HfRhPtZn (space group I-4m2) by r2SCAN → G 78.6 GPa, modulus of elasticity 209 GPa, Poisson's ratio ν 0.33, D_calc 14.5 g/cm^3, K 201 GPa, universal anisotropy index (5G_V/G_R + K_V/K_R − 6) 0.85
AlB8Mg2Zr (space group P6/mmm, No. 191) by r2SCAN → G 137 GPa, modulus of elasticity 327 GPa
Al3SiY4 (space group Imm2, No. 44) by r2SCAN → G 50 GPa, modulus of elasticity 121 GPa
B6Ba2FNa3O12 (space group P6_3/m, No. 176) by r2SCAN → G 19.1 GPa, modulus of elasticity 51.4 GPa, Poisson's ratio ν 0.35, D_calc 3.48 g/cm^3, K 54.9 GPa, universal anisotropy index (5G_V/G_R + K_V/K_R − 6) 3.2
IS8Si2Tb3 (space group C2/c, No. 15) by r2SCAN → G 24.8 GPa, modulus of elasticity 65.2 GPa, Poisson's ratio ν 0.32, D_calc 4.80 g/cm^3, K 58.5 GPa, universal anisotropy index (5G_V/G_R + K_V/K_R − 6) 0.95 [experiment: density 4.858 g/cm³ (single crystal, calculated from X-ray cell)]
K4Se4Si (space group P4_2/nmc, No. 137) by r2SCAN+rVV10 → G 9 GPa, modulus of elasticity 25 GPa
MnSn4 (space group I4/mmm, No. 139) by r2SCAN → G 25.3 GPa, modulus of elasticity 65.8 GPa, Poisson's ratio ν 0.30, D_calc 6.87 g/cm^3, K 54.1 GPa, universal anisotropy index (5G_V/G_R + K_V/K_R − 6) 0.30
As2CuSr (space group Cmcm, No. 63) by r2SCAN → G 29.8 GPa, modulus of elasticity 78.1 GPa, Poisson's ratio ν 0.31, D_calc 5.90 g/cm^3, K 69.3 GPa, universal anisotropy index (5G_V/G_R + K_V/K_R − 6) 0.94
AgO48Pb16Ti3Zr12 (space group P1, No. 1) by r2SCAN → G 51 GPa, modulus of elasticity 131 GPa
CoRh6Ru (space group P4/mmm, No. 123) by r2SCAN → G 161 GPa, modulus of elasticity 404 GPa, Poisson's ratio ν 0.25, D_calc 12 g/cm^3, K 273 GPa, universal anisotropy index (5G_V/G_R + K_V/K_R − 6) 0.39
Fe6Ge4Sc (space group R-3m, No. 166) by r2SCAN → G 70.8 GPa, modulus of elasticity 182 GPa, Poisson's ratio ν 0.28, D_calc 7.44 g/cm^3, K 140 GPa, universal anisotropy index (5G_V/G_R + K_V/K_R − 6) 1.1
CoFeO5P (space group Pnma, No. 62) by r2SCAN+U → G 55.0 GPa, modulus of elasticity 147 GPa, Poisson's ratio ν 0.34, D_calc 4.27 g/cm^3, K 150 GPa, universal anisotropy index (5G_V/G_R + K_V/K_R − 6) 0.89
B12LaSr (space group Fm-3m, No. 225) by r2SCAN → G 131 GPa, modulus of elasticity 313 GPa, Poisson's ratio ν 0.19, D_calc 4.09 g/cm^3, K 168 GPa, universal anisotropy index (5G_V/G_R + K_V/K_R − 6) 1.1
Hf2TiPd (space group P4/mmm) by r2SCAN → G 46.4 GPa, modulus of elasticity 124 GPa, Poisson's ratio ν 0.34, D_calc 11.3 g/cm^3, K 127 GPa, universal anisotropy index (5G_V/G_R + K_V/K_R − 6) 0.35
AsGeIn (space group Imm2, No. 44) by r2SCAN+rVV10 → G 34 GPa, modulus of elasticity 87 GPa
MgMnTe2 (space group R3m, No. 160) by r2SCAN+rVV10 → G 12 GPa, modulus of elasticity 34 GPa
Ba6O (space group R-3, No. 148) by r2SCAN+rVV10 → G 6 GPa, modulus of elasticity 15 GPa
FeLaMgNiO6 (space group Pc, No. 7) by r2SCAN+U → G 79.8 GPa, modulus of elasticity 207 GPa, Poisson's ratio ν 0.30, D_calc 5.82 g/cm^3, K 170 GPa, universal anisotropy index (5G_V/G_R + K_V/K_R − 6) 0.03
B1 TbTe by r2SCAN → G 26 GPa, modulus of elasticity 70 GPa
Ga3Ge2O14SbSr3 (space group P321, No. 150) by r2SCAN → G 47 GPa, modulus of elasticity 122 GPa
Fe2Ga3 (space group P-3m1, No. 164) by r2SCAN → G 60.0 GPa, modulus of elasticity 152 GPa, Poisson's ratio ν 0.27, D_calc 7.24 g/cm^3, K 108 GPa, universal anisotropy index (5G_V/G_R + K_V/K_R − 6) 0.85
Ge3Mo4Si5 (space group P4/nmm, No. 129) by r2SCAN → G 178 GPa, modulus of elasticity 412 GPa
Ni2Rh5 (space group I4/mmm, No. 139) by r2SCAN → G 138 GPa, modulus of elasticity 350 GPa, Poisson's ratio ν 0.27, D_calc 11.6 g/cm^3, K 250 GPa, universal anisotropy index (5G_V/G_R + K_V/K_R − 6) 0.44
Cu2MgSc (space group Fm-3m, No. 225) by r2SCAN → G 42.7 GPa, modulus of elasticity 110 GPa, Poisson's ratio ν 0.29, D_calc 5.10 g/cm^3, K 87.7 GPa, universal anisotropy index (5G_V/G_R + K_V/K_R − 6) 0.64
MnRu2Si2Ti (space group P-3m1, No. 164) by PBEsol → G 119 GPa, modulus of elasticity 309 GPa
BiCo2Mn4 (space group Cmcm, No. 63) by r2SCAN → G 30 GPa, modulus of elasticity 75 GPa
Sr2BiCuO6 (space group C2/m) by r2SCAN → G 29.4 GPa, modulus of elasticity 80.7 GPa, Poisson's ratio ν 0.37, D_calc 6.37 g/cm^3, K 92.8 GPa, universal anisotropy index (5G_V/G_R + K_V/K_R − 6) 12
As2Ni4Tb (space group P4_2/mnm, No. 136) by r2SCAN → G 69.9 GPa, modulus of elasticity 183 GPa, Poisson's ratio ν 0.31, D_calc 9.28 g/cm^3, K 160 GPa, universal anisotropy index (5G_V/G_R + K_V/K_R − 6) 0.21
SnTe2 (space group P63mc) by r2SCAN+rVV10 → G 12.3 GPa, modulus of elasticity 32.9 GPa, Poisson's ratio ν 0.33, D_calc 6.53 g/cm^3, K 28.4 GPa, universal anisotropy index (5G_V/G_R + K_V/K_R − 6) 1.5
Al3Au4CuSr2 (space group P-4m2, No. 115) by r2SCAN → G 18.9 GPa, modulus of elasticity 52.8 GPa, Poisson's ratio ν 0.39, D_calc 8.74 g/cm^3, K 81.6 GPa, universal anisotropy index (5G_V/G_R + K_V/K_R − 6) 1.0
Ca2MgO7Si2 (space group P2_1/c, No. 14) by r2SCAN → G 44.3 GPa, modulus of elasticity 109 GPa, Poisson's ratio ν 0.23, D_calc 3.07 g/cm^3, K 59.0 GPa, universal anisotropy index (5G_V/G_R + K_V/K_R − 6) 0.74 [experiment: Ca2MgO7Si2 (P-421m): bulk modulus 93.5 GPa (powder, synchrotron X-ray diffraction); Ca2MgO7Si2 (melilite, P-421m): density 2.9375 g/cm³ (298 K, X-ray density)]
AcSb (space group Fm-3m, No. 225) by r2SCAN+rVV10 → G 33 GPa, modulus of elasticity 82 GPa